| compound | symmetry | case | experimental value | functional | remark | result |
|---|---|---|---|---|---|---|
| cubic gallium monophosphide | - | (001) in-plane biaxial strain of +0.75% | unstrained GaP (F-43m): electron mass = 0.254 m_e | GGA-PBEsol | doubtful: the k-points may have missed a band edge, or a crossing of bands | conduction-band effective mass 0.33 m_0 |
| BiSnTe | P4/nmm | - | - | r²SCAN+rVV10 | - | solar-weighted absorptance of a planar surface 22 %; plasmonic FOM (−Re ε/Im ε) at 250 nm 1.38; median-to-maximum ratio of the plasma frequencies along the three principal axes 0.64 |
| GaN containing calcium as an impurity | - | - | - | VASP (PBE+U) | - | energy of the defect level above the VB edge 0.6873 eV; hole capture barrier ΔEb 0.0365 eV; log10 of the hole-capture rate coefficient -5.40 cm³/s; radiative capture coefficient Cn 0.171 10⁻¹³ cm³/s |
| CuTa2W | P4/mmm | - | - | LDA | without LO-TO splitting | top zone-centre optical mode 205 cm⁻¹ |
| HSiY | Cmcm | - | - | r²SCAN | - | ρph(300 K) along the best-conducting direction (r2SCAN) 11.68 uOhm cm; resistivity anisotropy ρ_max/ρ_min (r2SCAN) 2.52; phonon-limited resistivity at 77 K from the Ziman formula (r2SCAN) 2.23 uOhm cm; phonon-limited (1/ρ)(dρ/dT) at T = 300 K 0.434 % per K; Drude mean free time of electrons at 300 K from the r2SCAN functional 21.9 fs; unscreened plasma frequency ωp from the r²SCAN functional 3.48 eV |
| Al2AsInP2 | I-4m2 | - | - | HSE06@PBE | - | calculated minimum direct band gap 2.494 eV |
| NbIr3 | Pm-3m | - | - | GGA-PBEsol | - | electronic density of states near the Fermi level (within about 0.2 eV) 0.389 states/eV per atom; mean carrier speed at the Fermi energy 6.127 10⁵ m/s; G_VRH 221.8 GPa; Young's modulus (Voigt–Reuss–Hill average) 548.2 GPa; c11 566.6 GPa; c12 235.6 GPa |
| AgF4 | Fdd2 | - | - | r²SCAN | - | atomic volume 13 Å3/atom |
| Sc2Si4Zr3 | P21/c | - | - | GGA-PBE | - | mass density 4.62 g/cm^3; energy relative to the most stable decomposition products 34 meV per atom; cohesive energy 5.85 eV/atom; DOS at the Fermi level 0.68 per eV per atom |
| Li | Fm-3m | - | volume = 21.35 Å³/atom (diffraction) | GGA-PBE | - | atomic volume 21 Å3/atom |
| calcium carbodiimide (CaCN2) | R-3m | P = 8 GPa | CaCN2 (F5_1 type, R-3m) at ambient pressure: a = 3.68, c = 14.88 Å; CaCN2 (R-3m) at ambient pressure: density = 2.3 g/cm³ (given as specific gravity) | GGA-PBEsol | - | lattice constant a 3.494 angstrom; unit-cell parameter c 14.70 angstrom; mass density 2.568 g/cm^3; mean nearest-neighbour distance 1.510 angstrom; minimum distance from C to its nearest neighbors 1.227 angstrom; longest C bond length in the first coordination shell 1.227 angstrom |
| Cr5F6O6 | C2/m | - | - | r²SCAN+U | - | mass density 4.46 g/cm^3; energy relative to the most stable decomposition products 31 meV per atom; DOS at the Fermi level 0.14 per eV per atom |
| ordered In0.5Al0.5Sb | P3m1 | - | - | PET-OMat-S (machine-learned potential) | - | lowest optical phonon frequency at Γ (imaginary shown as negative) 36.81 cm⁻¹ |
| L12 scandium trialuminide | - | - | a = 4.103 Å (L12 ordered cubic, 300 K), density = 3.032 g/cm³ (X-ray density) | GGA-PBEsol | - | lattice constant a 4.072 angstrom; mass density 3.097 g/cm^3; mean nearest-neighbour distance 2.879 angstrom; minimum distance from Al to its nearest neighbors 2.879 angstrom; longest Al bond length in the first coordination shell 2.879 angstrom |
| LiO5S2Ti2Y2 | Immm | - | - | r²SCAN, for the best-conducting or the mean polarisation | - | interband onset energy (interband ε₂ = 1, best-conducting or average polarisation) 3.00 eV; lowest plasmon energy ħω_p (highest-conductivity or averaged polarization) 1.19 eV |
| RuSbS | P21/c | - | - | GGA-PBE | - | net magnetization 0.0 μB per atom |